Calculated properties

r2SCAN+rVV10 predicts that InPTe4 (space group P-42c) has a ratio of bulk modulus to shear modulus of 2.61, a longitudinal wave speed c_L of 2.19 km/s, a shear wave velocity of 1.10 km/s, an average sound speed v_avg of 1.24 km/s, a Debye temperature θ_D of 111 K and a κ_ph,min of 0.22 W/(m K).
r2SCAN+rVV10 predicts that C17H11ClO2 (space group P21) has a ratio of bulk modulus to shear modulus of 2.45, a longitudinal wave speed c_L of 3.47 km/s, a shear wave velocity of 1.79 km/s, an average sound speed v_avg of 2.00 km/s, a Debye temperature θ_D of 274 K and a κ_ph,min of 0.83 W/(m K).
r2SCAN meta-GGA gives ErNiGe3 (space group Cmmm) (remark: metallic, and in good metals electrons carry most of the heat) a ratio of bulk modulus to shear modulus of 1.67, a longitudinal wave speed c_L of 4.84 km/s, a shear wave velocity of 2.79 km/s, an average sound speed v_avg of 3.10 km/s, a Debye temperature θ_D of 355 K and a κ_ph,min of 0.86 W/(m K).
r2SCAN+U predicts that CaCu3Co4O12 (space group Im-3) (remark: metallic, and in good metals electrons carry most of the heat) has a ratio of bulk modulus to shear modulus of 1.80, a longitudinal wave speed c_L of 7.79 km/s, a shear wave velocity of 4.40 km/s, an average sound speed v_avg of 4.90 km/s, a Debye temperature θ_D of 703 K and a κ_ph,min of 2.1 W/(m K).
r2SCAN meta-GGA gives Ba2Ga2Al (space group C2/m) (remark: metallic, and in good metals electrons carry most of the heat) a ratio of bulk modulus to shear modulus of 1.64, a longitudinal wave speed c_L of 3.36 km/s, a shear wave velocity of 1.95 km/s, an average sound speed v_avg of 2.16 km/s, a Debye temperature θ_D of 208 K and a κ_ph,min of 0.42 W/(m K).
r2SCAN+rVV10 gives CuTaS3 (space group P21/m) a ratio of bulk modulus to shear modulus of 2.17, a longitudinal wave speed c_L of 3.47 km/s, a shear wave velocity of 1.85 km/s, an average sound speed v_avg of 2.07 km/s, a Debye temperature θ_D of 227 K and a κ_ph,min of 0.54 W/(m K).
r2SCAN+rVV10 predicts that K2Cu5Te5 (space group Cmcm) (remark: metallic, and in good metals electrons carry most of the heat) has a ratio of bulk modulus to shear modulus of 2.14, a longitudinal wave speed c_L of 2.98 km/s, a shear wave velocity of 1.60 km/s, an average sound speed v_avg of 1.79 km/s, a Debye temperature θ_D of 182 K and a κ_ph,min of 0.40 W/(m K).
r2SCAN meta-GGA predicts that YPd2Sn (space group P63/mmc) (remark: metallic, and in good metals electrons carry most of the heat) has a ratio of bulk modulus to shear modulus of 2.49, a longitudinal wave speed c_L of 4.52 km/s, a shear wave velocity of 2.31 km/s, an average sound speed v_avg of 2.59 km/s, a Debye temperature θ_D of 283 K and a κ_ph,min of 0.69 W/(m K). In experiments on YPd2Sn (cubic L21 Heusler, Fm-3m), the Debye temperature is 210 K (ceramic, calorimetric, relaxation calorimetry).
r2SCAN meta-GGA gives NiAs-type titanium monoantimonide (remark: metallic, and in good metals electrons carry most of the heat) a ratio of bulk modulus to shear modulus of 1.98, a longitudinal wave speed c_L of 4.99 km/s, a shear wave velocity of 2.74 km/s, an average sound speed v_avg of 3.05 km/s, a Debye temperature θ_D of 324 K and a κ_ph,min of 0.74 W/(m K).
r2SCAN+rVV10 predicts that NaNpH2Cl8 (space group P-1) has a ratio of bulk modulus to shear modulus of 2.09, a longitudinal wave speed c_L of 2.36 km/s, a shear wave velocity of 1.27 km/s, an average sound speed v_avg of 1.42 km/s, a Debye temperature θ_D of 145 K and a κ_ph,min of 0.32 W/(m K).
r2SCAN meta-GGA predicts that HoMnSi (space group Pnma) (remark: metallic, and in good metals electrons carry most of the heat) has a ratio of bulk modulus to shear modulus of 1.47, a longitudinal wave speed c_L of 4.77 km/s, a shear wave velocity of 2.85 km/s, an average sound speed v_avg of 3.15 km/s, a Debye temperature θ_D of 354 K and a κ_ph,min of 0.83 W/(m K).
r2SCAN meta-GGA predicts that Cr2ZrO8 (space group Pmn21) has a ratio of bulk modulus to shear modulus of 1.80, a longitudinal wave speed c_L of 4.18 km/s, a shear wave velocity of 2.36 km/s, an average sound speed v_avg of 2.63 km/s, a Debye temperature θ_D of 302 K and a κ_ph,min of 0.74 W/(m K).
r2SCAN meta-GGA gives LaAlF6 (space group Fm-3m) a ratio of bulk modulus to shear modulus of 2.67, a longitudinal wave speed c_L of 6.31 km/s, a shear wave velocity of 3.15 km/s, an average sound speed v_avg of 3.54 km/s, a Debye temperature θ_D of 404 K and a κ_ph,min of 1.0 W/(m K).
r2SCAN meta-GGA predicts that Ni2Rh3Pt4 (space group C2/m) (remark: metallic, and in good metals electrons carry most of the heat) has a ratio of bulk modulus to shear modulus of 2.29, a longitudinal wave speed c_L of 4.87 km/s, a shear wave velocity of 2.56 km/s, an average sound speed v_avg of 2.86 km/s, a Debye temperature θ_D of 354 K and a κ_ph,min of 0.96 W/(m K).
r2SCAN meta-GGA predicts that Zr2TiPd4As4 (space group Pm) (remark: metallic, and in good metals electrons carry most of the heat) has a ratio of bulk modulus to shear modulus of 2.40, a longitudinal wave speed c_L of 5.08 km/s, a shear wave velocity of 2.63 km/s, an average sound speed v_avg of 2.95 km/s, a Debye temperature θ_D of 337 K and a κ_ph,min of 0.85 W/(m K).
r2SCAN meta-GGA predicts that FeTi3S6 (space group R-3) has a ratio of bulk modulus to shear modulus of 1.33, a longitudinal wave speed c_L of 6.02 km/s, a shear wave velocity of 3.68 km/s, an average sound speed v_avg of 4.07 km/s, a Debye temperature θ_D of 466 K and a κ_ph,min of 1.1 W/(m K).
r2SCAN meta-GGA gives SrPdAgGa2 (space group P4/nmm) (remark: metallic, and in good metals electrons carry most of the heat) a ratio of bulk modulus to shear modulus of 3.63, a longitudinal wave speed c_L of 3.63 km/s, a shear wave velocity of 1.63 km/s, an average sound speed v_avg of 1.84 km/s, a Debye temperature θ_D of 199 K and a κ_ph,min of 0.50 W/(m K).
r2SCAN meta-GGA predicts that Zr5Rh2In4 (space group Pbam) (remark: metallic, and in good metals electrons carry most of the heat) has a ratio of bulk modulus to shear modulus of 1.99, a longitudinal wave speed c_L of 4.90 km/s, a shear wave velocity of 2.69 km/s, an average sound speed v_avg of 3.00 km/s, a Debye temperature θ_D of 326 K and a κ_ph,min of 0.76 W/(m K).
r2SCAN meta-GGA predicts that Ca2AgIrO6 (space group P1) has a ratio of bulk modulus to shear modulus of 2.90, a longitudinal wave speed c_L of 4.84 km/s, a shear wave velocity of 2.35 km/s, an average sound speed v_avg of 2.64 km/s, a Debye temperature θ_D of 335 K and a κ_ph,min of 0.96 W/(m K).
r2SCAN meta-GGA gives MgPt2Si (space group Cmcm) (remark: metallic, and in good metals electrons carry most of the heat) a ratio of bulk modulus to shear modulus of 2.64, a longitudinal wave speed c_L of 4.45 km/s, a shear wave velocity of 2.23 km/s, an average sound speed v_avg of 2.51 km/s, a Debye temperature θ_D of 300 K and a κ_ph,min of 0.80 W/(m K).
r2SCAN meta-GGA gives Mg2MnTi3S8 (space group R-3m) (remark: metallic, and in good metals electrons carry most of the heat) a ratio of bulk modulus to shear modulus of 2.94, a longitudinal wave speed c_L of 6.22 km/s, a shear wave velocity of 3.01 km/s, an average sound speed v_avg of 3.38 km/s, a Debye temperature θ_D of 371 K and a κ_ph,min of 0.93 W/(m K).
r2SCAN meta-GGA gives Sr2PdAl2 (space group C2/c) (remark: metallic, and in good metals electrons carry most of the heat) a ratio of bulk modulus to shear modulus of 2.01, a longitudinal wave speed c_L of 4.12 km/s, a shear wave velocity of 2.26 km/s, an average sound speed v_avg of 2.52 km/s, a Debye temperature θ_D of 249 K and a κ_ph,min of 0.53 W/(m K).
r2SCAN meta-GGA gives Ca2MgPt3Al4 (space group P-4m2) (remark: metallic, and in good metals electrons carry most of the heat) a ratio of bulk modulus to shear modulus of 4.08, a longitudinal wave speed c_L of 4.27 km/s, a shear wave velocity of 1.83 km/s, an average sound speed v_avg of 2.07 km/s, a Debye temperature θ_D of 230 K and a κ_ph,min of 0.61 W/(m K).
r2SCAN meta-GGA gives YAgS2 (space group P2/m) a ratio of bulk modulus to shear modulus of 2.98, a longitudinal wave speed c_L of 4.15 km/s, a shear wave velocity of 2.00 km/s, an average sound speed v_avg of 2.25 km/s, a Debye temperature θ_D of 234 K and a κ_ph,min of 0.55 W/(m K).